Simulation summary

When a film of triclinic HZO(110) [baddeleyite (110)] on zinc fluoride (101) is calculated with r2SCAN+rVV10 with HSE06 band edges, the valence band offset of the film with respect to the substrate is 1.42 eV and the conduction band offset of the film with respect to the substrate is 0.636 eV.

When trichromium silicide [No. 223] is calculated with BLYP, the aggregate shear modulus is 129 GPa, the effective isotropic Young modulus Y is 325 GPa, the isotropic Poisson ratio ν is 0.256, the elastic stiffness c11 is 418 GPa, the elastic stiffness c12 is 123 GPa and the elastic stiffness c13 is 123 GPa. Measurements on it find a shear modulus of 137 GPa, a Young's modulus of 351 GPa, a Poisson's ratio of 0.286, a C11 of 415.5 GPa (single crystal, ultrasonic wave speeds) and a C12 of 98.7 GPa.

We ran r2SCAN on BaSr6Ca5 [C2/m] and found that its density ρ is 2.31 g/cm^3.

We ran r2SCAN+rVV10 on Mo₄TaSe₁₀ [No. 1] and found that its area-normalized exfoliation energy is 25.3 meV/Å^2, its E_exfol/atom is 82 meV per atom, its monolayer density of states at the Fermi level is 0.41 per eV per atom, its monolayer work function is 5.62 eV and its layer thickness between outermost atomic planes is 3.34 angstrom.

When InSbTe2 [R3m] is calculated with r2SCAN+rVV10, the bulk elastic modulus is 26 GPa.

We ran r2SCAN with spin–orbit coupling on free carriers (electrons) in rubidium arsenide [No. 194] (remark: The undoped crystal's own electrons and holes change the coefficient by 10 μV/K or more up to 10¹⁸ per cm³ at 300 K, up to 10¹⁹ at 600 K and up to 10¹⁹ at 900 K, and the second set's often at heavier doping and lower temperature too. Those values hang on the gap, and on giving electrons and holes the same relaxation time. r2SCAN usually makes a gap too narrow. HSE06 gives these bands a gap of 0.39 eV) and found that its Seebeck coefficient S at T = 900 K and doping concentration 1e+18 cm⁻³ is -127 uV/K, its Seebeck coefficient S at T = 900 K and doping concentration 1e+19 cm⁻³ is -126 uV/K and its Seebeck coefficient S at T = 900 K and doping concentration 1e+20 cm⁻³ is -87 uV/K.

When KBaFeO3 [Cmce] (at 300 K) is calculated with r2SCAN+U, the a-axis κph within one 100 nm crystallite is 1.3 W m⁻¹ K⁻¹, the intragranular κ_lat along the b axis (grain size 100 nm) is 0.85 W m⁻¹ K⁻¹ and the phonon thermal conductivity in the c direction inside one 100 nm grain is 0.92 W m⁻¹ K⁻¹.

When Hf₂Ba₅N₆ [No. 2] is calculated with r2SCAN, the hole mass 12° off [11−1] is 3.4 m₀, the hole effective mass at 10° from the normal to the bc plane is 4.4 m₀ and the hole mass 9° off [011] is 10 m₀.

We ran r2SCAN on Zn₇Cu₂Zr₃ [No. 166] and found that its formation enthalpy is -0.29 eV/atom.

When lithium bicarbonate [No. 2] is calculated with r2SCAN+rVV10, the hydrogen 1s occupation number per atom is 0.4, the occupied H 1s band centre relative to the VBM is -8.50 eV, the carbon 2p occupation number per atom is 1.4, the occupied C 2p band centre relative to the VBM is -6.01 eV, the oxygen 2p occupation number per atom is 4.8 and the occupied O 2p band centre relative to the VBM is -3.39 eV.

We ran strained cells' stresses (r2SCAN) on Cu₃CsO₂ [No. 164] (temperature: 900, bands: hse06, carriers: electrons, doping: 19) and found that its longitudinal modulus M passed to AMSET is 34 GPa.

We ran r2SCAN on Pb₃I₂O₆Cl₄ [No. 15] and found that its phonon contribution to the Helmholtz free energy (T = 50 K) is 41 meV per atom, its phonon contribution to the Helmholtz free energy (T = 100 K) is 35 meV per atom, its phonon contribution to the Helmholtz free energy (T = 200 K) is 13 meV per atom, its phonon contribution to the Helmholtz free energy (T = 298 K) is -19 meV per atom, its phonon contribution to the Helmholtz free energy (T = 600 K) is -157 meV per atom and its phonon contribution to the Helmholtz free energy (T = 1000 K) is -397 meV per atom.

When Ba3SnO5 [I4/mcm] is calculated with r2SCAN, the density ρ is 6.11 g/cm^3, the E_compound − E_competing phases is 111 meV per atom and the atomization energy per atom is 5.15 eV/atom.

We ran HSE06 on the La 3d5/2 core level of La4Ti3O12 [R-3] and found that its VBM-referenced binding energy (BE) is 827.17 eV.

We ran r2SCAN+U+rVV10 on a cobalt dioxide(001) slab [No. 12] (outermost layer O, subsurface Co) and found that its E_cleav is 25.2 meV/Å^2 and its direction-averaged surface stress (tensile positive) is 0.2 N/m.

When Ni₈CoFe₂ [No. 12] is calculated with r2SCAN (remark: metallic, and in good metals electrons carry most of the heat), the Pugh's ratio B/G is 2.13, the speed of longitudinal sound waves is 6.20 km/s, the shear wave velocity is 3.33 km/s, the average sound speed v_avg is 3.72 km/s, the T_Debye is 501 K and the minimum phonon thermal conductivity is 1.5 W m⁻¹ K⁻¹.